Calculated properties

With vdW-DF2, we obtain for rocksalt CaS a formation energy of -2.4 eV atom⁻¹. As measured, it has a formation enthalpy of -480 kJ/mol, or -2.5 eV/atom (298 K).